{"formula": "TaNbN2", "sg": "Pmm2", "case": "C substituting for N (next to 4 Nb and 2 Ta), 6.25% C", "xc": "PBE", "remark": "doubtful", "electronic density of states near the Fermi level (within about 0.4 eV) [states/eV per atom]": 0.169}
{"formula": "lanthanum molybdenum nitride La₃Mo₂N₆", "sg": "I4/mmm, tetragonal", "xc": "r2SCAN", "density [g/cm3]": 7.19, "energy above the lowest-energy combination of other phases [meV/atom]": 53, "cohesive energy Ec [eV/atom]": 5.96, "electronic density of states at the Fermi level N(EF) [per eV per atom]": 0.38}
{"formula": "TaGa3", "sg": "I4/mmm", "case": "+1.2% biaxial strain in the (001) plane", "experiment": "unstrained TaGa3 (I4/mmm): volume 16.05 Å³/atom (diffraction)", "xc": "PBEsol", "volume per atom [Å³/atom]": 15.7}
{"formula": "lithium palladium hydride Li₂PdH₂", "sg": "I4/mmm, tetragonal", "xc": "r2SCAN", "electron-phonon resistivity at 300 K along the direction of highest conductivity [uOhm cm]": 7.41, "ratio of the resistivity along the least conductive direction to that along the most conductive": 18.29, "phonon-limited resistivity at 77 K from the Ziman formula (r2SCAN) [uOhm cm]": 0.79, "phonon-limited (1/ρ)(dρ/dT) at T = 300 K from r2SCAN [% per K]": 0.56, "Drude relaxation time at 300 K (r2SCAN) [fs]": 42.8, "intraband plasma energy at the r2SCAN level [eV]": 3.25}
{"formula": "Sr2FeMoO6", "sg": "I4/mmm", "experiment": "saturation moment per atom 0.3 μB (double perovskite, polycrystal, reduced by Fe/Mo antisite disorder)", "xc": "r²SCAN+U", "remark": "the magnetic order is undecided", "largest atomic magnetic moment [μ_B]": 3.93, "μ0M [T]": 0.38, "magnitude of the spin polarization at the Fermi level [%]": 100, "energy advantage of parallel spin alignment over the best alternative arrangement [meV per magnetic atom]": -66}
{"formula": "H-phase Ti₂AlC", "xc": "PBEsol", "resistivity of a square wire of width 8 nm at 300 K [uOhm cm]": 17.0}
{"formula": "potassium lithium sulfate", "sg": "P6₃, hexagonal", "xc": "r2SCAN", "calculated band gap Eg [eV]": 6.11}
{"formula": "ordered SmMg₁.₅Cd₀.₅", "sg": "P3̄m1, trigonal", "xc": "r2SCAN", "ΔEf [eV/atom]": -0.19}
{"formula": "thallium hafnium bromide", "sg": "Fm3̄m, cubic", "xc": "HSE06", "calculated smallest valence-to-conduction band separation at the same k-point [eV]": 4.07}
{"formula": "chromium sulfur bromide", "sg": "Pmmn, orthorhombic", "case": "two-dimensional (2D) nanosheet, 1 layer", "xc": "LDA", "cleaving energy [J/m2]": 0.16}
{"formula": "hcp cadmium metal", "sg": "P6₃/mmc, hexagonal", "case": "+1.5% biaxial strain in the (10-10) plane", "experiment": "unstrained Cd (P63/mmc): volume 21.59 Å³/atom (diffraction)", "xc": "PET-OMAD-S (machine-learned potential)", "volume per atom [Å³/atom]": 21.3}
{"formula": "intermetallic AuGa₈", "sg": "R3̄m, rhombohedral", "xc": "r2SCAN", "net magnetization [Bohr magnetons per atom]": 0.00}
{"formula": "niningerite (magnesium sulphide)", "experiment": "volume 17.61 Å³/atom (diffraction)", "xc": "PBEsol", "volume per atom [Å³/atom]": 17.4}
{"formula": "intermetallic Zr₂Ni", "sg": "I4/mcm, tetragonal", "case": "at 1.5 GPa", "xc": "PBEsol", "phonon contribution to the basal-plane electrical resistivity at 300 K [uOhm cm]": 60.75, "c-axis resistivity due to electron-phonon scattering at 300 K [uOhm cm]": 68.94, "electron-phonon coupling constant λ": 0.729, "electron mean free path at 300 K [nm]": 2.376}
{"formula": "tetragonal PbTiO3", "sg": "P4mm", "xc": "HSE06", "calculated direct band gap [eV]": 3.523}
{"formula": "calcium gallium titanium oxide Ca₃Ga₂Ti₃O₁₂", "sg": "Ia3̄d, cubic", "xc": "r2SCAN", "density [g/cm3]": 4.10, "energy above the lowest-energy combination of other phases [meV/atom]": 26, "cohesive energy Ec [eV/atom]": 6.08}
{"formula": "KAs₄O₆I", "sg": "P6/mmm, hexagonal", "xc": "optB86b-vdW", "density [g/cm3]": 4.21, "energy above the lowest-energy combination of other phases [meV/atom]": -46}
{"formula": "fcc calcium", "sg": "Fm3̄m, cubic", "experiment": "volume 43.34 Å³/atom (diffraction)", "xc": "PBE", "volume per atom [Å³/atom]": 42.2}
{"formula": "intermetallic TiW₂Al", "sg": "P4/mmm, tetragonal", "xc": "PBE", "electronic density of states near the Fermi level (within about 0.2 eV) [states/eV per atom]": 0.685, "⟨vF⟩ [10⁵ m/s]": 4.046}
{"formula": "Cs2K4HgS3", "sg": "R3m", "xc": "PBE with spin-orbit coupling", "spin-splitting energy at the top of the valence band at the PBE level [meV]": 24, "CBM spin splitting (PBE) [meV]": 327, "valence-band valley splitting (PBE) [meV]": 24}
{"formula": "TiTaVAl5", "sg": "P4/mmm", "xc": "PBEsol", "lowest zone-center optical phonon frequency (negative if imaginary) [cm⁻¹]": 143.4}
{"formula": "NaIn(CO₃)₂", "sg": "P2₁/c, monoclinic", "xc": "r2SCAN", "density [g/cm3]": 3.76, "energy above the lowest-energy combination of other phases [meV/atom]": 38, "cohesive energy Ec [eV/atom]": 5.28}
{"formula": "WNbCSi", "sg": "Pmm2", "xc": "PBEsol", "ΔEf [eV/atom]": -0.11}
{"formula": "thallium zirconium fluoride TlZrF₅", "sg": "P2₁/c, monoclinic", "experiment": "density 6.12 g/cm³ (single crystal)", "xc": "r2SCAN", "density [g/cm3]": 6.18, "energy above the lowest-energy combination of other phases [meV/atom]": -18, "cohesive energy Ec [eV/atom]": 5.23}
{"formula": "Na3Th(PO4)(P2O7)", "sg": "P-1", "xc": "r2SCAN", "density [g/cm3]": 4.17, "energy above the lowest-energy combination of other phases [meV/atom]": -1, "cohesive energy Ec [eV/atom]": 5.58}
{"formula": "dwornikite (NiSO₄·H₂O)", "experiment": "volume 9.49 Å³/atom (113 K, diffraction)", "xc": "PBE", "volume per atom [Å³/atom]": 9.9}
{"formula": "KLiS", "sg": "P4/nmm", "xc": "PET-OMat-S (machine-learned potential)", "volume per atom [Å³/atom]": 22.0}
{"formula": "barium aluminum silicide BaAl₂Si₂", "sg": "P3̄m1, trigonal", "xc": "PBE", "density [g/cm3]": 3.37, "energy above the lowest-energy combination of other phases [meV/atom]": 32, "cohesive energy Ec [eV/atom]": 3.86, "electronic density of states at the Fermi level N(EF) [per eV per atom]": 0.16}
{"formula": "tetradymite-type Sb2SeTe2", "sg": "R-3m", "case": "sheet, 1 layer", "xc": "PET-OMAD-S+D3(BJ) (machine-learned potential)", "cleaving energy [J/m2]": 0.72}
{"formula": "SrCaAl4As4", "sg": "P-3m1", "xc": "G0W0@r²SCAN", "min. Eg^dir (G0W0, r2SCAN start) [eV]": 1.88, "ΔEg (direct minus fundamental, G0W0 from r²SCAN) [eV]": 0.88}
{"formula": "strontium magnesium titanium oxide SrMgTiO₄", "sg": "P2/c, monoclinic", "xc": "r2SCAN", "density [g/cm3]": 4.05, "cohesive energy Ec [eV/atom]": 5.95}
{"formula": "calcium copper zinc phosphide Ca₂CuZn₂P₃", "sg": "P6₃/mmc, hexagonal", "xc": "r2SCAN", "electron density-of-states effective mass [m_0]": 1.44, "m*e along the lightest axis [m_0]": 0.39, "largest principal value of the conduction-band effective mass tensor [m_0]": 0.66, "vertical energy gap from the conduction band edge to the next band up [eV]": 0.05, "hole density-of-states effective mass [m_0]": 0.72, "hole effective mass in the lightest direction [m_0]": 0.23}